First-principles data

Ta2NbC3 (I4/mmm) was studied in DFT (PBEsol), where its bulk modulus B equals 336 GPa. Within DFT (PBEsol), tetragonal B$_2$AsBi (P$\bar{4}$m2) is found to have a bulk modulus B of 106 GPa. Gd2NiAu (Amm2) was studied in DFT (r2SCAN), where its bulk modulus B equals 82 GPa. CaZn5 (P6/mmm) was studied in PET-OMAD-S (machine-learned potential), where its bulk modulus B equals 70 GPa. Experiment gives CdGa2Se4 (I-4) a bulk modulus of 42 GPa (defect chalcopyrite, high-pressure X-ray diffraction). Within DFT (PBEsol), defect chalcopyrite CdGa$_2$Se$_4$ is found to have a bulk modulus B of 36 GPa. Within DFT (PBEsol), tetragonal Ga$_2$AlAs$_3$ (I$\bar{4}$m2) is found to have a bulk modulus B of 70 GPa. tetragonal CaAuZn$_2$Al$_4$ (P4/mmm) was studied in DFT (r2SCAN), where its bulk modulus B equals 80 GPa. Within DFT (r2SCAN), orthorhombic ZrTa$_2$Si$_6$ (C222) is found to have a bulk modulus B of 174 GPa.